Computed values

compound; symmetry; functional; remark; result; measured
C7H7CoNO6; C2/c; r²SCAN+rVV10; -; "highest phonon frequency 3473 cm-1; highest longitudinal phonon frequency at gamma 3473 cm-1; mean phonon frequency 1001 cm-1; Debye temperature of the mean phonon frequency 1921 K; widest phonon gap 1501 cm-1; zero point energy 186.2 meV/atom"; -
YAlO2S; P4mm; r²SCAN; -; "highest phonon frequency 722 cm-1; highest longitudinal phonon frequency at gamma 669 cm-1; mean phonon frequency 355 cm-1; Debye temperature of the mean phonon frequency 682 K; widest phonon gap 0 cm-1; zero point energy 66.1 meV/atom"; -
Fe4 Si2 Zr1; Pnnm; r²SCAN; -; "highest phonon frequency 417 cm-1; mean phonon frequency 242 cm-1; Debye temperature of the mean phonon frequency 464 K; widest phonon gap 41 cm-1; zero point energy 45.0 meV/atom; isochoric specific heat at 298 K 0.416 J/(g K)"; -
Br1 H2 Sc1; R-3m; r²SCAN+rVV10; -; "highest phonon frequency 1335 cm-1; highest longitudinal phonon frequency at gamma 1320 cm-1; mean phonon frequency 602 cm-1; Debye temperature of the mean phonon frequency 1156 K; widest phonon gap 231 cm-1; zero point energy 112.0 meV/atom"; -
AuSiP; R3m; r²SCAN; -; "highest phonon frequency 564 cm-1; highest longitudinal phonon frequency at gamma 564 cm-1; mean phonon frequency 258 cm-1; Debye temperature of the mean phonon frequency 495 K; widest phonon gap 118 cm-1; zero point energy 48.0 meV/atom"; -
O5 P1 Sr1 V1; C2/c; r²SCAN+U; -; "highest phonon frequency 1091 cm-1; highest longitudinal phonon frequency at gamma 1088 cm-1; mean phonon frequency 436 cm-1; Debye temperature of the mean phonon frequency 836 K; widest phonon gap 219 cm-1; zero point energy 81.1 meV/atom"; -
Ir1 Mg1 O4; Pnc2; r²SCAN; may be too low, without LO-TO splitting; highest phonon frequency 754 cm-1; -
Cs2NaLi2I5; C2/m; r²SCAN+rVV10; -; "highest phonon frequency 316 cm-1; highest longitudinal phonon frequency at gamma 316 cm-1; mean phonon frequency 108 cm-1; Debye temperature of the mean phonon frequency 207 K; widest phonon gap 111 cm-1; zero point energy 20.1 meV/atom"; -
Bi1 O6 Sr2 Zr1; P2₁/c; r²SCAN; "has imaginary modes; may be too low, without LO-TO splitting"; highest phonon frequency 681 cm-1; -
Ba2Cu2PtO6; R-3m; r²SCAN; "has imaginary modes; may be too low, without LO-TO splitting"; highest phonon frequency 700 cm-1; -
La2 O5 S2 Zr2; I4/mmm; r²SCAN; -; "highest phonon frequency 945 cm-1; highest longitudinal phonon frequency at gamma 945 cm-1; mean phonon frequency 284 cm-1; Debye temperature of the mean phonon frequency 546 K; widest phonon gap 68 cm-1; zero point energy 52.9 meV/atom"; -
SrBiO3; P21/c; r²SCAN; -; "highest phonon frequency 565 cm-1; mean phonon frequency 245 cm-1; Debye temperature of the mean phonon frequency 470 K; widest phonon gap 17 cm-1; zero point energy 45.6 meV/atom; isochoric specific heat at 298 K 0.314 J/(g K)"; -
Co2 N1 Ta4; Fd-3m; r²SCAN; -; "highest phonon frequency 599 cm-1; mean phonon frequency 217 cm-1; Debye temperature of the mean phonon frequency 417 K; widest phonon gap 292 cm-1; zero point energy 40.4 meV/atom; isochoric specific heat at 298 K 0.182 J/(g K)"; -
Al4 Ga1 Sb5; Imm2; r²SCAN+rVV10; -; "highest phonon frequency 341 cm-1; highest longitudinal phonon frequency at gamma 335 cm-1; mean phonon frequency 189 cm-1; Debye temperature of the mean phonon frequency 363 K; widest phonon gap 76 cm-1; zero point energy 35.2 meV/atom"; -
FeSi-type CoSi; -; r²SCAN; may be too low, without LO-TO splitting; highest phonon frequency 460 cm-1; -
Co1 Fe1 La2 O6; R-3; r²SCAN+U; -; "highest phonon frequency 693 cm-1; mean phonon frequency 323 cm-1; Debye temperature of the mean phonon frequency 620 K; widest phonon gap 45 cm-1; zero point energy 60.1 meV/atom; isochoric specific heat at 298 K 0.408 J/(g K)"; -
Hf3 Mg1 N4; Pm-3m; r²SCAN; -; "highest phonon frequency 613 cm-1; mean phonon frequency 350 cm-1; Debye temperature of the mean phonon frequency 672 K; widest phonon gap 105 cm-1; zero point energy 65.2 meV/atom; isochoric specific heat at 298 K 0.249 J/(g K)"; -
Cs3 K1 O8 Tc2; C2/m; r²SCAN; "has imaginary modes; may be too low, without LO-TO splitting"; highest phonon frequency 888 cm-1; -
β-GaAlO₃; -; r²SCAN; -; "highest phonon frequency 851 cm-1; highest longitudinal phonon frequency at gamma 851 cm-1; mean phonon frequency 446 cm-1; Debye temperature of the mean phonon frequency 856 K; widest phonon gap 0 cm-1; zero point energy 83.0 meV/atom"; -
Ba1 Ni1 O5 Y2; Immm; r²SCAN+U; -; "highest phonon frequency 796 cm-1; highest longitudinal phonon frequency at gamma 796 cm-1; mean phonon frequency 286 cm-1; Debye temperature of the mean phonon frequency 549 K; widest phonon gap 139 cm-1; zero point energy 53.2 meV/atom"; Debye temperature 390 K (calorimetric, low-temperature specific heat)
AgAsSeO6; P312; r²SCAN; -; "highest phonon frequency 751 cm-1; highest longitudinal phonon frequency at gamma 747 cm-1; mean phonon frequency 407 cm-1; Debye temperature of the mean phonon frequency 781 K; widest phonon gap 20 cm-1; zero point energy 75.7 meV/atom"; -
As2 Gd1 K3 S8; C2/c; r²SCAN+rVV10; -; "highest phonon frequency 469 cm-1; highest longitudinal phonon frequency at gamma 467 cm-1; mean phonon frequency 188 cm-1; Debye temperature of the mean phonon frequency 361 K; widest phonon gap 115 cm-1; zero point energy 35.0 meV/atom"; -
F1 Ir1 O2; Cc; r²SCAN; may be too low, without LO-TO splitting; highest phonon frequency 793 cm-1; -
Br3 O1 U1; P4₂/mnm; r²SCAN+rVV10; -; "highest phonon frequency 687 cm-1; highest longitudinal phonon frequency at gamma 687 cm-1; mean phonon frequency 149 cm-1; Debye temperature of the mean phonon frequency 285 K; widest phonon gap 166 cm-1; zero point energy 27.7 meV/atom"; -
BaCa2F6; C2/m; r²SCAN; -; "highest phonon frequency 475 cm-1; highest longitudinal phonon frequency at gamma 475 cm-1; mean phonon frequency 222 cm-1; Debye temperature of the mean phonon frequency 425 K; widest phonon gap 0 cm-1; zero point energy 41.2 meV/atom"; -
Na1 Nb1 O3; Pna2₁; r²SCAN; -; "highest phonon frequency 915 cm-1; mean phonon frequency 330 cm-1; Debye temperature of the mean phonon frequency 634 K; widest phonon gap 174 cm-1; zero point energy 61.4 meV/atom; isochoric specific heat at 298 K 0.604 J/(g K)"; -
Ag1 Ir1 O6 Te1; P-31c; r²SCAN; may be too low, without LO-TO splitting; highest phonon frequency 654 cm-1; -
columbite-type NiV₂O₆; -; r²SCAN+U; -; "highest phonon frequency 908 cm-1; highest longitudinal phonon frequency at gamma 904 cm-1; mean phonon frequency 410 cm-1; Debye temperature of the mean phonon frequency 787 K; widest phonon gap 0 cm-1; zero point energy 76.3 meV/atom"; -
InGaTeO6; P-31c; r²SCAN; -; "highest phonon frequency 754 cm-1; highest longitudinal phonon frequency at gamma 754 cm-1; mean phonon frequency 396 cm-1; Debye temperature of the mean phonon frequency 760 K; widest phonon gap 16 cm-1; zero point energy 73.7 meV/atom"; -
Ni2 O5 Zn1; Pmmn; r²SCAN+U+rVV10; "has imaginary modes; may be too low, without LO-TO splitting"; highest phonon frequency 1173 cm-1; -
cubic perovskite BaPaO₃; -; r²SCAN; "has imaginary modes; may be too low, without LO-TO splitting"; highest phonon frequency 735 cm-1; -
Al1 Co4 Fe3; P4/mmm; r²SCAN; -; "highest phonon frequency 376 cm-1; mean phonon frequency 245 cm-1; Debye temperature of the mean phonon frequency 470 K; widest phonon gap 16 cm-1; zero point energy 45.6 meV/atom; isochoric specific heat at 298 K 0.411 J/(g K)"; -